Computed values

Crystal	Space group	Case	measured	Theory	Result
Ba2TiS2Se2	I4/mmm, No. 139	-	-	PET-OMat-S (machine-learned potential)	lowest ω_opt(Γ) (< 0 if imaginary) -105.8 cm-1
germania	Pna2_1, No. 33	+1% strain along the [100] axis, no transverse cell relaxation	unstrained GeO2 (P42/mnm): electronic permittivity 4.4 (along c); unstrained GeO2 (amorphous): refractive index 1.607 (at 589 nm)	PBEsol	lowest ω_opt(Γ) (< 0 if imaginary) 85.92 cm-1; relative permittivity εr (electronic contribution, averaged over directions) 2.867; polarization-averaged long-wavelength refractive index 1.693
Zr3C2	P-3m1, No. 164	under biaxial strain of +0.75% in the (11-20) plane	-	HSE06	lowest ω_opt(Γ) (< 0 if imaginary) 119.1 cm-1
Ga3PAs2	P3m1, No. 156	-	-	r²SCAN	lowest ω_opt(Γ) (< 0 if imaginary) 60.70 cm-1; average κL at room temperature 36.89 W/m·K; basal-plane (⊥ c) lattice thermal conductivity at room temperature 38.58 W/m·K; c-axis component of the lattice thermal conductivity tensor at room temperature 33.52 W/m·K; orientation-averaged phonon thermal conductivity at room temperature for isotopically pure material 37.81 W/m·K